Computed values

chromium mononitride in F-43m, No. 216 / r²SCAN / K_0: 222 GPa [measured: CrN (Pnma): bulk modulus = 243 GPa (zero-pressure modulus from compression)]
Sr₂AgFe₂N₃ in C2/c, No. 15 / r²SCAN / K_0: 82 GPa